With DFT-PBEsol, we obtain for cubic USi3 (space group Pm-3m) (+1.5% biaxial strain in the (001) plane) a volume of 16.1 Å³ per atom. In experiments on unstrained USi3 (Pm-3m), the volume is 16.44 Å³/atom (diffraction).
With DFT (r2SCAN), we obtain for monoclinic In2GaPAs2 (space group Cm) a volume of 25.7 Å³ per atom.
Calculations on rucklidgeite (PbBi2Te4) with rVV10 yield a volume of 36.1 Å³ per atom.
With DFT (r2SCAN), we obtain for antiperovskite Ni3InC a volume of 11.3 Å³ per atom.
With DFT (r2SCAN), we obtain for orthorhombic Ta3Ru3Pd2 (space group Pmmm) a volume of 15.4 Å³ per atom.
Calculations on monoclinic SiO2 (space group C2/c) with DFT (r2SCAN) yield a volume of 11.3 Å³ per atom. When SiO2 (P3221) is measured, the volume is 12.56 Å³/atom (diffraction).
Calculations on tetragonal WNb (space group P4_2/mmc) with SCAN+rVV10 yield a volume of 16.8 Å³ per atom.
Calculations on orthorhombic FeSnPb (space group Ima2) (spins alternating (001) planes) with DFT (r2SCAN) yield a volume of 21.0 Å³ per atom.
Calculations on BaInZnGa2 (space group F222) with MACE-MPA-0 (machine-learned potential) yield a volume of 24.5 Å³ per atom.
With DFT (r2SCAN), we obtain for Cu3SnS4 (space group P-43m) a volume of 19.2 Å³ per atom.
With hybrid DFT (HSE06), we obtain for orthorhombic Pt5PdGe2Si (space group Amm2) a volume of 14.9 Å³ per atom.
Calculations on tetragonal Ag2InGaSe4 (space group I-42m) with r²SCAN+SOC yield a volume of 26.4 Å³ per atom.
Calculations on tetragonal YAu4 (space group I4/m) with DFT (r2SCAN) yield a volume of 19.1 Å³ per atom.
Calculations on hexagonal TiMnC (space group P-62m) with DFT (r2SCAN) yield a volume of 9.6 Å³ per atom.
Calculations on tetragonal Cd2In3AlGe2P8 (space group P-4) with hybrid DFT (HSE06) yield a volume of 23.4 Å³ per atom.
With DFT (r2SCAN), we obtain for hexagonal Y3MnAl3Pb2 (space group P-62m) a volume of 22.7 Å³ per atom.
Calculations on triclinic Na8Ti5O14 (space group P-1) with r²SCAN+U yield a volume of 11.7 Å³ per atom.
With r²SCAN+rVV10, we obtain for orthorhombic RbAuNpS3 (space group Cmcm) a volume of 25.3 Å³ per atom.
With r²SCAN+rVV10, we obtain for orthorhombic Cs3As9P2 (space group Pbcn) a volume of 34.2 Å³ per atom.
With hybrid DFT (HSE06), we obtain for cubic IrGa2 (space group Fm-3m) a volume of 17.1 Å³ per atom. Measurements on IrGa2 (Cmcm) find a volume of 15.32 Å³/atom (diffraction).
With DFT (r2SCAN), we obtain for epsilon-Bi2O3 a volume of 18.2 Å³ per atom. As measured, Bi2O3 (Pccn) has a volume of 17.62 Å³/atom (293 K, diffraction).
Calculations on hexagonal DyZnGa (space group P6_3/mmc) with DFT (r2SCAN) yield a volume of 19.9 Å³ per atom.
Calculations on monoclinic Cd2ZnSe3 (space group Cc) with hybrid DFT (HSE06) yield a volume of 26.9 Å³ per atom.
Calculations on RhCuGe (space group P4/nmm) with DFT (r2SCAN) yield a volume of 13.4 Å³ per atom.
Calculations on rhombohedral KErIn2Br6 (space group R3) with r²SCAN+rVV10 yield a volume of 35.3 Å³ per atom.
Calculations on CsZnPO4 (space group P21/c) with DFT (r2SCAN) yield a volume of 16.6 Å³ per atom. Measurements on it find a volume of 16.50 Å³/atom (diffraction).
With DFT (r2SCAN), we obtain for tetragonal Sr2Ca2SbBiO (space group I4mm) (-1% uniaxial strain along [001]) a volume of 28.1 Å³ per atom.
With DFT (r2SCAN), we obtain for Mg2HfSnO6 (space group R3) a volume of 11.2 Å³ per atom.
Calculations on NaMgCl3 (space group Pnma) with DFT (r2SCAN) yield a volume of 21.4 Å³ per atom.
Calculations on Y2Mg2In (space group Cmmm) with DFT (r2SCAN) yield a volume of 26.1 Å³ per atom.
With PET-OMAD-S (machine-learned potential), we obtain for tetragonal In4P2AsSb (space group I-4) a volume of 28.1 Å³ per atom.
With r²SCAN+rVV10, we obtain for tetragonal Ba8AuP5 (space group I-4) a volume of 33.1 Å³ per atom.